compound  space group  system  functional  remark  result  experiment
monoclinic TlCsO  C2/m  -  r2SCAN+rVV10  -  volume per atom 27.4 Å^3/atom  -
orthorhombic CeSr$_{3}$S$_{7}$  Imm2  -  r2SCAN+rVV10  -  E$_{form}$ -1.92 eV atom⁻¹  -
monoclinic BiSc$_{4}$SbTe$_{2}$  P2/m  -  r2SCAN+rVV10  -  DOS at the Fermi level 0.54 per eV per atom  -
hexagonal Ga$_{2}$Ru$_{3}$Sc$_{3}$B  P-62m  -  DFT (r2SCAN)  -  volume per atom 15.0 Å^3/atom  -
orthorhombic InZnAsSe$_{3}$  Pmn2$_{1}$  (100) surface plane  r2SCAN+rVV10  -  γ$_{surf}$ 0.21 J m-2  -
quartz-type GeO$_{2}$  -  defect pair of an Al-on-Ge substitution and a Si-on-Ge substitution  hybrid DFT (HSE06)  -  pair binding energy (energy cost of separating the pair) for Al$_{\mathrm{Ge}}^{•}$ + Si$_{\mathrm{Ge}}^{×}$ → (Al$_{\mathrm{Ge}}$-Si$_{\mathrm{Ge}}$)$^{•}$ 0.00 eV; pair binding energy (energy cost of separating the pair) for Al$_{\mathrm{Ge}}^{×}$ + Si$_{\mathrm{Ge}}^{×}$ → (Al$_{\mathrm{Ge}}$-Si$_{\mathrm{Ge}}$)$^{×}$ 0.07 eV; pair binding energy (energy cost of separating the pair) for Al$_{\mathrm{Ge}}$′ + Si$_{\mathrm{Ge}}^{×}$ → (Al$_{\mathrm{Ge}}$-Si$_{\mathrm{Ge}}$)′ 0.02 eV  -
rhombohedral Sr$_{2}$NF  R-3m  -  DFT (PBEsol)  -  static dielectric constant ε$_{0}$ 24.5  -
tetragonal Pb$_{2}$KBr$_{5}$  I4/mcm  -  r2SCAN+rVV10  -  K$_{0}$ 22 GPa  -
NaCl-type CdS  -  -  sX-LDA  -  calculated E$_{g}$ (direct) 2.236 eV  CdS (P63mc): band gap 2.4 eV (295 K)
rhombohedral CoSrGe$_{2}$  R-3m  neutral vacant Sr site, 32-atom simulation cell  DFT (r2SCAN)  -  electronic DOS in a window of about ±0.4 eV centered on the Fermi energy 0.482 states/eV per atom; electron spin polarization in an energy window around E$_{F}$ -34.75 %; maximum local spin moment 1.172 Bohr magnetons  -
tetragonal InPd$_{14}$Y  P4/mmm  -  DFT (r2SCAN)  -  ⟨q$_{Bader}$⟩(Y) 1.72 e; ⟨q$_{Bader}$⟩(Pd) -0.18 e; ⟨q$_{Bader}$⟩(In) 0.86 e  -
C6H18O8P2Zn  C2/c  holes  r2SCAN + SOC  -  600 K Seebeck coefficient when doped to 1e+18 carriers per cubic centimeter 750 uV/K; 600 K Seebeck coefficient when doped to 1e+19 carriers per cubic centimeter 551 uV/K; 600 K Seebeck coefficient when doped to 1e+20 carriers per cubic centimeter 352 uV/K; 600 K Seebeck coefficient when doped to 1e+21 carriers per cubic centimeter 149 uV/K  -
MgGeP2  I-42d  interstitial P  hybrid DFT (HSE06)  -  (3+/+) defect level above the top of the valence band 0.13 eV; (3+/+) defect level below the bottom of the conduction band 1.98 eV; (+/0) defect level above the top of the valence band 0.92 eV; (+/0) defect level below the bottom of the conduction band 1.19 eV; (0/-) defect level above the top of the valence band 1.12 eV; (0/-) defect level below the bottom of the conduction band 0.99 eV  -
orthorhombic FeB  Pnma  same cell size and shape as VB  DFT (r2SCAN)  -  electronic DOS in a window of about ±0.2 eV centered on the Fermi energy 0.495 states/eV per atom; electron spin polarization in an energy window around E$_{F}$ -43.09 %; maximum local spin moment 2.470 Bohr magnetons  unstrained FeB (Pnma): ordered moment 1.1 μB (for Fe, 4 K, magnetisation)
monoclinic InTlBaAs$_{2}$  C2/m  -  r2SCAN+rVV10  -  centroid of the occupied In 5s PDOS (E$_{VBM}$ = 0) -6.24 eV; number of 5p electrons per indium atom in filled states 1.7; number of 4s electrons per arsenic atom in filled states 1.6; centroid of the occupied As 4s PDOS (E$_{VBM}$ = 0) -10.37 eV; number of 4p electrons per arsenic atom in filled states 4.0; centroid of the occupied As 4p PDOS (E$_{VBM}$ = 0) -2.36 eV  -
tetragonal PbSi$_{5}$C$_{6}$  P-4m2  -  PET-OMat-S (machine-learned potential)  -  modulus of rigidity (Hill average) 145.4 GPa; Young's modulus (Voigt–Reuss–Hill average) 344.1 GPa; elastic stiffness constant C$_{11}$ 417.2 GPa; elastic stiffness constant C$_{12}$ 22.09 GPa; elastic stiffness constant C$_{13}$ 107.6 GPa; elastic stiffness constant C$_{33}$ 321.5 GPa  -
cubic antiperovskite Ca$_{3}$GeO  -  Tm-on-Ca substitution, at the chemical potential limit most favorable to the defect  r2SCAN with HSE06 band edges  further charges may be stable  defect formation energy at the valence band maximum (q = +1) 0.16 eV; defect formation energy at the valence band maximum (q = 0) 0.64 eV  -
Sc5Ga2Te2  Cmce  -  DFT (r2SCAN)  -  average QTAIM atomic volume of Sc 12.9 Å3; average QTAIM atomic volume of Ga 29.6 Å3; average QTAIM atomic volume of Te 38.1 Å3  -
trigonal Ga$_{3}$S$_{4}$  P-3m1  spin-orbit: if heavy  r2SCAN with the coupling to phonons  -  r2SCAN electronic specific heat coefficient γ, including any spin-orbit correction 17.07 mJ/(mol K²)  -
monoclinic Sc$_{5}$O$_{6}$  C2/m  -  DFT (r2SCAN)  -  colour parameter L* 86; a* (CIELAB colour) -6; CIELAB b* 29; chroma in the CIE L*a*b* colour space 29  -
orthorhombic AuAsSe  Pca2$_{1}$  -  r2SCAN+rVV10 shifted to the HSE06 gap  -  refractive index along the a axis at 589 nm 3.33; refractive index for 589 nm light polarised parallel to the b-axis 5.71; index of refraction along c at a wavelength of 589 nm 5.94  -
hexagonal Au$_{3}$Mg$_{3}$Sr  P6$_{3}$/m  -  DFT (r2SCAN)  -  ε$_{2}$^inter(0.5 eV) 88; ε$_{2}$^inter(0.75 eV) 64; ε$_{2}$^inter(1 eV) 39; ε$_{2}$^inter(1.25 eV) 39; ε$_{2}$^inter(1.5 eV) 30; ε$_{2}$^inter(2 eV) 15  -
rhombohedral C$_{12}$H$_{24}$Br$_{2}$N$_{6}$S$_{3}$Zn  R3  -  r2SCAN+rVV10  -  average QTAIM atomic volume of N 14.7 Å3; average QTAIM atomic volume of H 5.2 Å3; average QTAIM atomic volume of Zn 13.1 Å3; average QTAIM atomic volume of C 10.1 Å3; average QTAIM atomic volume of S 28.9 Å3; average QTAIM atomic volume of Br 38.0 Å3  -
rhombohedral Ni$_{2}$CaTeO$_{6}$  R3  -  r2SCAN+U  -  constant-volume specific heat (Cv, 298 K) 0.496 J g⁻¹ K⁻¹  -
diamond cubic Si  Fd-3m  defect pair of Ga on a lattice site and a Fe interstitial defect  hybrid DFT (HSE06)  -  pair binding energy (energy cost of separating the pair) for Ga$_{\mathrm{Si}}$′ + Fe$_{\mathrm{i}}^{•}$ + h⁺ → (Ga$_{\mathrm{Si}}$-Fe$_{\mathrm{i}}$)$^{•}$ 0.81 eV; pair binding energy (energy cost of separating the pair) for Ga$_{\mathrm{Si}}$′ + Fe$_{\mathrm{i}}^{•}$ → (Ga$_{\mathrm{Si}}$-Fe$_{\mathrm{i}}$)$^{×}$ 0.58 eV  -
MnP-type PtGe  Pnma  -  DFT (r2SCAN)  -  density of states at the Fermi level with spin-orbit coupling 0.25 per eV per atom  -
Al2B2P3Sb  P3m1  -  OFR2  -  electronic DOS in a window of about ±0.2 eV centered on the Fermi energy 0.194 states/eV per atom  -
monoclinic ZrIn$_{2}$Br$_{2}$Cl$_{4}$  C2/m  -  r2SCAN+rVV10 shifted to the HSE06 gap  -  refractive index for 589 nm light polarised parallel to the b-axis 2.24; principal refractive index at 589 nm (49° from a) 2.24; n at 589 nm along the indicatrix axis 14° from the crystallographic c axis 2.26  -
PHSF2  P21/c  -  hybrid DFT (HSE06)  -  calculated lowest direct bandgap 5.62 eV; calculated fundamental gap including spin–orbit effects 5.61 eV  -
orthorhombic Bi$_{3}$Ba$_{4}$O$_{11}$  Amm2  -  DFT (r2SCAN)  -  volume-normalized absorption cross section of a small nanosphere in water (400–700 nm) 8.9 μm²/μm³; volume-normalized absorption cross section of a small nanosphere in water (700–1350 nm) 3.8 μm²/μm³  -
monoclinic Pt$_{4}$Pd$_{3}$Fe  C2/m  -  DFT (r2SCAN)  -  E$_{form}$ -0.15 eV atom⁻¹  -
Rb$_{2}$KAsBr$_{6}$  Fm-3m  -  r2SCAN+rVV10  -  number of 4p electrons per rubidium atom in filled states 6.0; centroid of the occupied Rb 4p PDOS (E$_{VBM}$ = 0) -10.01 eV; number of 3p electrons per potassium atom in filled states 6.0; centroid of the occupied K 3p PDOS (E$_{VBM}$ = 0) -12.18 eV; number of 4s electrons per arsenic atom in filled states 2.0; centroid of the occupied As 4s PDOS (E$_{VBM}$ = 0) -9.17 eV  -